| Crystal | Space group | System | Method | Remark | Result | measured |
|---|---|---|---|---|---|---|
| TlSe-type KInS2 | I4/mcm, No. 140 | - | the Bethe-Salpeter equation (on r2SCAN's bands) | - | total oscillator strength of the first bright excitonic transition 0.62 per nm³; singlet–triplet exchange splitting of the lowest exciton 104.0 meV; oscillator strength of the first bright exciton along its strongest polarization direction 0.9 per nm³; BSE-calculated electron–hole binding energy of the lowest-lying spin-singlet exciton 0.204 eV; splitting between the lowest singlet and the lowest bright exciton 0.000 meV; E(first non-dark singlet) − E(S_1) 0.000 meV | - |
| manganese diselenide (MnSe2) | Pnnm, No. 58 | double counting: following, kelvin: 600 | PBEsol+DMFT at 600 K, paramagnetic | - | DMFT band gap in the paramagnetic phase 0.9 eV; largest PM-state long-lived site magnetic moment along one axis calculated with DMFT 4.7 μ_B; maximum root-mean-square z component of the instantaneous local moment in DMFT 4.76 μ_B | - |
| SnGeSe4 | I-4, No. 82 | - | HSE | - | calculated band gap 2.04 eV | - |
| Ba2CoFeO5 | Pma2 | - | r²SCAN | - | mass density 6.03 g/cm³; cohesive energy 5.21 eV per atom; electronic density of states at the Fermi level N(E_F) 0.151 per eV per atom | - |
| Zr3O3N2 | Cmcm, No. 63 | - | r²SCAN | - | magnetic moment per atom 0.00 Bohr magnetons per atom | - |
| GaAlAs2 | P-4m2, No. 115 | on the lattice of GaAlP2 | GGA-PBEsol | doubtful | average high-frequency dielectric constant 10.48; n_∞ (orientational average) 3.237 | - |
| CaFe3O5 | Cmcm | - | r2SCAN+U | - | mass density 4.95 g/cm³; E_hull (compound itself excluded from the hull) -4 meV/atom | - |
| half-Heusler hafnium nickel tin | F-43m, No. 216 | - | GGA-PBEsol | - | Hill shear modulus 84.43 GPa; Hill Young's modulus E_H 211.1 GPa; C11 265.6 GPa; C12 78.47 GPa; C44 78.82 GPa; isotropic Poisson ratio (VRH) 0.250 | shear modulus 65.9 GPa (half-Heusler, isotropic polycrystal, printed as c44, RUS), Young's modulus 161.1 GPa (half-Heusler, polycrystal, RUS), Poisson's ratio 0.223 (half-Heusler, polycrystal, RUS) |
| Ta2WN3 | P-62m | - | MACE-MPA-0 (machine-learned potential) | - | C44 89.72 GPa; isotropic Poisson ratio (VRH) 0.399; longitudinal wave speed c_L in a polycrystal 5.535 km s⁻¹; transverse sound velocity v_t of the polycrystalline aggregate 2.270 km s⁻¹; elastic Debye temperature θ_D 344.3 K | - |
| gallium antimonide (GaSb) | - | +2% uniaxial strain along [001] | GGA-PBEsol | - | bulk modulus K 50 GPa | unstrained GaSb (F-43m): bulk modulus 57 GPa |
| boron phosphide (BP) | P-6m2, No. 187 | - | GGA-PBE | - | formation enthalpy 0.87 eV per atom | BP (cubic, F-43m): formation enthalpy -115.5 kJ/mol, or -0.5985 eV/atom (298 K) |
| (POCl3)(Cl2) | P21/m | - | r2SCAN+D4 | - | magnetic moment per atom 0.00 Bohr magnetons per atom | - |
| RbHf2Se6 | Immm, No. 71 | - | r2SCAN+rVV10, from the optical spectrum | - | ħω_p (Drude) 4.41 eV | - |
| LaNiBN | P4/nmm, No. 129 | - | GGA-PBE | - | lattice constant a 3.746 angstrom; lattice constant c 7.471 angstrom | a = 3.725 Å (tetragonal) |
| Ag2H | P-3m1, No. 164 | - | RPBE | - | calculated band gap 0.00 eV | - |
| Ru2NbAl | Fm-3m | - | GGA-PBE | - | formation enthalpy -0.65 eV per atom | - |